Computed values

crystal; space group; system; method; remark; result; experimental value
Ag₂HgSnTe₃S; Cm; -; r2SCAN+rVV10; -; "elastic stiffness constant C44 17.1 GPa; elastic stiffness constant C55 19.7 GPa; elastic stiffness constant C66 7.4 GPa; elastic stiffness constant C15 -2.4 GPa; elastic stiffness constant C25 -1.2 GPa; elastic stiffness constant C35 -2.2 GPa"; -
NaLiSi2O5·2H2O; C2/c; -; HSE06; -; "theoretical direct band gap 6.89 eV; theoretical SOC-corrected band gap 6.89 eV"; -
C₁₈H₄F₄N₄S₄; P1̄; -; r2SCAN+rVV10; -; "density of states effective mass for electrons 6.0 mₑ; effective density of states at the conduction band edge at 300 K 3.7e+20 per cm³; E_CB2 − E_CB1 0.08 eV; hole effective mass mp* 2.0 mₑ; valence-band density-of-states effective mass 2.4 mₑ; effective density of states in the valence band at 300 K 9.2e+19 per cm³"; -
Ti₃Ta₂Nb₂N₇; Cm; neutral V(Ta) (site 1 of 2), 42 atoms/cell; r²SCAN; -; "mean radial displacement of the defect's first coordination shell (positive outward) 0.167 Å; largest atomic shift in the host crystal 0.206 Å"; -
AgCd₂GaSe₄; Cm; -; HSEsol; -; theoretical lowest direct band-gap energy E_dir 0.551 eV; AgCd2GaSe4 (Pmn21): band gap 1.7 eV (293 K, optical absorption edge)
Cs₂SrZn₂Se₂S₂; C2/m; -; r²SCAN; -; "mean electronic dielectric constant ε∞ 4.343; long-wavelength refractive index n∞ averaged over polarisation directions 2.084"; -
Bi6Ti3TeO18; P1; -; r2SCAN shifted to the HSE06 gap; -; "refractive index at 589 nm for light polarized at 47° to b 2.40; refractive index at 589 nm for light polarized at 45° to b 2.41; 589 nm refractive index along an indicatrix axis inclined at 26° to a 2.44"; -
ScTlGeBr6; P312; -; r²SCAN; -; theoretical lowest direct band-gap energy E_dir 2.924 eV; -
Cs2MnV2O6Br2; Cmm2; -; r2SCAN+U; -; valence-band separation Ev1 − Ev2 within the VBM spin channel 0.20 eV; -
CeNI; -; two-dimensional structure; HSE06; -; ionization potential (IP) 6.58 eV; -
CaAl₂Te₄; Cccm; -; r2SCAN+rVV10; -; "average Bader charge of Ca 1.52 e; average Bader charge of Al 1.99 e; average Bader charge of Te -1.38 e"; -
Li₂PbThCl₈; P1̄; -; HSE06; -; "theoretical direct band gap 5.11 eV; theoretical SOC-corrected band gap 4.39 eV; theoretical min. direct gap (incl. SOC) 4.43 eV"; -
F-43m InAs(100) on Fm-3m PbS(100); -; -; r2SCAN+rVV10 with HSE06 band edges; -; valence band offset (film relative to the substrate) 0.198 eV; -
MgAl10O16; R3m; -; r²SCAN; -; theoretical electronic band gap Eg in the nonpolar reference state 4.47 eV; -
Pr₂Ru₃Ge₅; P4/mnc; Ge(3d) photoemission peak, reference: germanium, in space group 227; r²SCAN; -; "binding energy below the Fermi energy 28.73 eV; core-level shift -0.63 eV; initial-state contribution to the core-level shift -0.31 eV; screening contribution to ΔEB -0.33 eV"; -
Ti₅N₂; C2/c; -; r²SCAN; -; Fermi-level density of states 0.52 per eV per atom; -
Na2YAcSe4; P2/m; -; r2SCAN+rVV10; -; "average Bader volume of Na 9.9 Å^3; average Bader volume of Y 15.7 Å^3; average Bader volume of Ac 24.9 Å^3; average Bader volume of Se 40.2 Å^3"; -
V₂AlC(0001) on a TiGa₃(101) substrate; -; -; r2SCAN+rVV10; -; "ideal work of separation (W_sep) 4.21 J/m²; minimum interfacial distance 2.42 Å; V_CPD 0.42 eV"; -
Y₄Pt₂Ag; R3̄m; -; r²SCAN; -; "colour parameter L* 72; color coordinate a* 12; b* coordinate in CIELAB colour space 15; C*ab 19"; -
Mg₅CdS₆; C2/m; Sᵢ; r2SCAN with HSE06 band edges; -; PL band width W(300 K) for electron capture by the +1 state 0.40 eV; -
C32H40N2S2; P-1; -; r2SCAN+rVV10; -; "S 3p orbital occupancy per atom 3.8; S 3p-band center vs. VBM (occupied states) -3.91 eV"; -
Ga₂Sb₂TeS₃Se₂; P1; -; MACE-MPA-0 (machine-learned potential); without LO-TO splitting; highest phonon wavenumber at q = 0 (without LO–TO splitting) 313 cm⁻¹; -
BaAg2SiTe3Se; P1; holes; HSE06 with spin–orbit coupling; -; "S at carrier concentration 1e+18 cm⁻³ and T = 300 K 348 μV/K; S at carrier concentration 1e+19 cm⁻³ and T = 300 K 163 μV/K; S at carrier concentration 1e+20 cm⁻³ and T = 300 K 46 μV/K"; -
non-crystalline Ge–Si–As–Te (36 at.% Ge, 17 at.% Si, 16 at.% As and 31 at.% Te); -; -; r2SCAN+rVV10; "a learned potential made the glass; this method failed its lab check; its conductivities tend to be low"; κAF at 600 K 0.179 W/m·K; -